Computed values

crystal & symmetry & case & method & result & experiment \\
\hline
inverse spinel MgFe₂O₄ & #74 & - & BLYP & length of lattice vector a 5.978 angstrom; b lattice parameter 6.046 angstrom; c-axis length 8.407 angstrom & - \\
TiCr₂Te₆ (titanium chromium telluride) & #12 & - & rVV10 & length of lattice vector a 14.34 angstrom; b lattice parameter 3.859 angstrom; c-axis length 9.219 angstrom; ρ 6.238 g/cm³; mean nearest-neighbour distance 2.734 angstrom; β (conventional cell) 106.8 deg & - \\
marcasite-type RuAs₂ & - & - & r²SCAN & length of lattice vector a 5.438 angstrom; b lattice parameter 6.210 angstrom; c-axis length 3.003 angstrom & a = 5.428, b = 6.183, c = 2.969 Å (diffraction, on the paper's own axes) \\
GdPd3 & Pm-3m & - & PBEsol & length of lattice vector a 4.073 angstrom & a = 4.085 Å (304 K, X-ray diffraction) \\
CuCrO₂ (copper chromium oxide) & #63 & - & PBEsol & length of lattice vector a 2.958 angstrom; b lattice parameter 4.923 angstrom; c-axis length 11.49 angstrom; ρ 5.856 g/cm³; mean nearest-neighbour distance 1.868 angstrom; shortest Cu–neighbor distance in the first coordination shell 1.835 angstrom & - \\
delafossite PdCoO₂ & - & under 5 GPa & r²SCAN & length of lattice vector a 2.801 angstrom; c-axis length 17.69 angstrom; ρ 8.182 g/cm³; mean nearest-neighbour distance 1.907 angstrom; shortest O–neighbor distance in the first coordination shell 1.881 angstrom; longest O bond length in the first coordination shell 1.987 angstrom & PdCoO2 (delafossite, R-3m) at ambient pressure: a = 2.83, c = 17.743 Å \\
In2GaPAs2 & Imm2 & - & PBEsol & length of lattice vector a 4.132 angstrom; b lattice parameter 12.48 angstrom; c-axis length 5.887 angstrom; ρ 5.255 g/cm³; mean nearest-neighbour distance 2.474 angstrom & - \\
Cu₂TlAlSe₄ (copper thallium aluminum selenide) & #82 & - & r²SCAN & length of lattice vector a 5.735 angstrom; c-axis length 11.48 angstrom; ρ 5.933 g/cm³; mean nearest-neighbour distance 2.451 angstrom; mean interatomic distance between selenium and its 4 nearest neighbouring atoms 2.490 angstrom & - \\
TeO₂ & #5 & - & PBEsol & length of lattice vector a 7.027 angstrom; b lattice parameter 4.739 angstrom; c-axis length 5.392 angstrom; ρ 5.926 g/cm³; mean nearest-neighbour distance 1.947 angstrom; β (conventional cell) 94.94 deg & TeO2 (paratellurite, P41212): density 5.9 g/cm³ (single crystal, 293 K) \\
NiCu3Al8 & C222 & at 12 GPa & r²SCAN & length of lattice vector a 4.638 angstrom; b lattice parameter 8.179 angstrom; c-axis length 8.230 angstrom; ρ 4.949 g/cm³; mean nearest-neighbour distance 2.407 angstrom; mean Ni-site bond distance (CN = 10) 2.423 angstrom & - \\
antifluorite Na₂S & #225 & - & BEEF-vdW & length of lattice vector a 6.577 angstrom & a = 6.537 Å \\
TiWB₂ (titanium tungsten boride) & #38 & - & PBEsol & length of lattice vector a 3.060 angstrom; b lattice parameter 3.156 angstrom; c-axis length 8.369 angstrom; ρ 10.41 g/cm³; mean nearest-neighbour distance 2.075 angstrom; minimum nearest-neighbour distance 1.837 angstrom & - \\
intermetallic Au₅In₂Sn₂ & #164 & under 0.5 GPa & PBEsol & length of lattice vector a 4.314 angstrom; ρ 12.66 g/cm³; mean nearest-neighbour distance 2.803 angstrom; shortest Au–neighbor distance in the first coordination shell 2.747 angstrom; longest Au bond length in the first coordination shell 2.869 angstrom; relative volume variation -0.900 % & - \\
Ba8AuN2 & C2/m & - & r²SCAN & length of lattice vector a 15.97 angstrom; b lattice parameter 10.16 angstrom; c-axis length 7.464 angstrom; β (conventional cell) 92.64 deg & - \\
MgSnP (magnesium tin phosphide) & - & (100) slab, thickness t ≈ 9 Å (ordered-cell indices) & PBEsol & length of lattice vector a 4.375 angstrom; b lattice parameter 8.147 angstrom; mean nearest-neighbour distance 2.496 angstrom; out-of-plane distance between the outermost atoms 6.867 angstrom & - \\
Si₂HCl₅ & #14 & - & HSE06+D3 & length of lattice vector a 7.431 angstrom; b lattice parameter 12.73 angstrom; c-axis length 10.14 angstrom; ρ 1.702 g/cm³; mean nearest-neighbour distance 1.893 angstrom; β (conventional cell) 107.6 deg & - \\